Ga2TeSeS (Cc), at 300 K
functional: r2SCAN+rVV10
lattice thermal conductivity within one 100 nm grain (a): 2.5 W/(m K)
lattice thermal conductivity within one 100 nm grain (b): 2.0 W/(m K)
lattice thermal conductivity within one 100 nm grain (c): 3.3 W/(m K)

tin sesquisulfide (Sn2S3) (P2_1/m), p-type conduction
functional: r2SCAN+SOC
remark: The undoped crystal's own electrons and holes change the coefficient by 10 μV/K or more up to 10¹⁸ per cm³ at 600 K and up to 10¹⁹ at 900 K, and the second set's often at heavier doping and lower temperature too. Those values, of which some even have their sign reversed, hang on the gap, and on giving electrons and holes the same relaxation time. r2SCAN usually makes a gap too narrow. HSE06 gives these bands a gap of 0.95 eV
Seebeck coefficient at 900 K (doping 1e+19 per cm³): 271 μV/K
Seebeck coefficient at 900 K (doping 1e+20 per cm³): 242 μV/K
Seebeck coefficient at 900 K (doping 1e+21 per cm³): 107 μV/K

stannite-type CuMn2InSe4, +1% uniaxial deformation along [110], cell otherwise fixed
functional: DFT-PBEsol
net moment: 0.00 μB per atom

La3Pd4Ag4 (Immm)
functional: DFT-PBEsol
elastic Debye temperature: 181.2 K

Sb2S3(100)/ZnSe(110) heterointerface
functional: r2SCAN+rVV10 with HSE06 band edges
valence offset (film less substrate): -0.59 eV
conduction offset (film less substrate): -1.15 eV

Pd4Cu5Au (P4/mmm)
functional: DFT-r2SCAN
unscreened plasma energy of free electrons: 5.77 eV
least unscreened plasma energy over polarisations: 5.69 eV
plasmonic quality −ε1/ε2 at 633 nm: 0.53
sunlight absorbed by an opaque piece: 34 %
daylight through a 10 nm film: 27 %
width of hyperbolic range: 0.00 eV

antiferrodistortive strontium titanium oxide
functional: DFT-r2SCAN
volume: 11.9 Å³ per atom
experimental value: volume 11.84 Å³/atom (diffraction)

La2AcRhO7 (Cmcm)
functional: an independent-particle absorption spectrum (r2SCAN, shifted to HSE06's gap)
long-wave birefringence by independent particles: 0.124
spread of the onset of absorption between polarisations: 0.00 eV
long-wave refractive index by independent particles: 2.66
electronic permittivity by independent particles: 7.10
limiting solar efficiency of a film 50 nm thick: 13.9 %
calculated height of the onset of absorption above the band gap: 0.24 eV

Ra2B5O9I (Pnn2), O on I's site, site 2a at 0 0 0.64
functional: DFT-HSE06
transition level above valence band (0/-1): 1.41 eV
transition level below conduction band (0/-1): 3.93 eV

Ca2NiH4 (C2/c)
functional: DFT-r2SCAN
field gradient Vzz (Ni): -0.96 ×10²¹ V/m²
field gradient's asymmetry (Ni): 0.75
quadrupole coupling size (Ni): 3.76 MHz
highest NQR line (Ni): 2.05 MHz

ordered Hf0.5Ti0.5As0.5P0.5(11-20) slab (P-3m1), film thickness 7.2 Å
functional: DFT-HSE06
density of states within about 0.2 eV of the Fermi level: 0.396 states/eV per atom

Cs2P3 (Fmmm), p-type conduction
functional: HSE06+SOC
Seebeck coefficient at 600 K (doping 1e+18 per cm³): 586 μV/K
Seebeck coefficient at 600 K (doping 1e+19 per cm³): 389 μV/K
Seebeck coefficient at 600 K (doping 1e+20 per cm³): 205 μV/K
Seebeck coefficient at 600 K (doping 1e+21 per cm³): 81 μV/K

BeCd2Zn5Se8 (R3m)
functional: DFT-r2SCAN
lowest optical phonon at the zone centre (negative if imaginary): 21.66 cm⁻¹

Mg2ZnO3 (P-3m1), p-type conduction
functional: r2SCAN+SOC
Seebeck coefficient at 600 K (doping 1e+18 per cm³): 810 μV/K
Seebeck coefficient at 600 K (doping 1e+19 per cm³): 612 μV/K
Seebeck coefficient at 600 K (doping 1e+20 per cm³): 416 μV/K
Seebeck coefficient at 600 K (doping 1e+21 per cm³): 233 μV/K

3C-silicon carbide (F-43m), B–Al complex (B_Si–Al_Si)
functional: DFT-HSE06
binding energy (positive if they attract) (Fermi level at mid-gap): -0.48 eV
binding energy (positive if they attract) (Fermi level at the conduction band's bottom): -0.48 eV

tetragonal GeO2(100)/Ba4As2O(110) heterointerface
functional: r2SCAN+rVV10 with HSE06 band edges
valence offset (film less substrate): -4.62 eV
conduction offset (film less substrate): -2.01 eV